Measurements on Mn (I-43m) find an ordered moment of 0.6 μB (for Mn). Mn in P4_132 was studied in DFT (r2SCAN), where its largest atomic moment equals 3.76 μB, its magnetisation equals 0.00 T and its size of the spin polarisation at Fermi level equals 0.00 %. Within DFT (r2SCAN), Hf3O5 in P6_3/mmc is found to have a largest atomic moment of 0.11 μB, a magnetisation of 0.00 T and a size of the spin polarisation at Fermi level of 0.00 %. Within DFT (r2SCAN), GdWN3 in Pna2_1 is found to have a largest atomic moment of 6.87 μB, a magnetisation of 0.00 T and a lead of parallel spins over the best other order of -3 meV per magnetic atom. Within DFT (r2SCAN), K4V7CuAs8 in C2 is found to have a largest atomic moment of 1.90 μB, a magnetisation of 0.20 T and a size of the spin polarisation at Fermi level of 96 %. FeIr7 in Fm-3m was studied in DFT (r2SCAN), where its largest atomic moment equals 3.39 μB, its magnetisation equals 0.00 T, its size of the spin polarisation at Fermi level equals 0.00 % and its lead of parallel spins over the best other order equals -100 meV per magnetic atom. Li2PtAl2 in P-3m1 was studied in DFT (r2SCAN), where its largest atomic moment equals 0.12 μB, its magnetisation equals 0.00 T and its size of the spin polarisation at Fermi level equals 0.00 %. CaV3O6 in P2_1/c was studied in r2SCAN+U, where its largest atomic moment equals 1.49 μB, its magnetisation equals 0.54 T and its lead of parallel spins over the best other order equals 5 meV per magnetic atom. ordered FeGa2.5Al0.5 in P2_1 was studied in DFT (r2SCAN), where its largest atomic moment equals 0.15 μB and its magnetisation equals 0.00 T. VAl3B8 in P6/mmm was studied in DFT (r2SCAN), where its largest atomic moment equals 0.80 μB, its magnetisation equals 0.00 T, its size of the spin polarisation at Fermi level equals 0.00 % and its lead of parallel spins over the best other order equals -32 meV per magnetic atom. Ni2GaSiS4 in I-4 was studied in r2SCAN+rVV10, where its largest atomic moment equals 0.59 μB, its magnetisation equals 0.09 T, its size of the spin polarisation at Fermi level equals 100 % and its lead of parallel spins over the best other order equals 8 meV per magnetic atom. Gd2W2O9 in P2_1/c was studied in DFT (r2SCAN) (remark: the magnetic order is undecided), where its largest atomic moment equals 6.87 μB, its magnetisation equals 0.00 T and its lead of parallel spins over the best other order equals -1 meV per magnetic atom. Within DFT (r2SCAN), Mn5Co6Ga in Cmmm is found to have a largest atomic moment of 3.02 μB, a magnetisation of 1.704 T, a size of the spin polarisation at Fermi level of 84 % and a lead of parallel spins over the best other order of 32 meV per magnetic atom.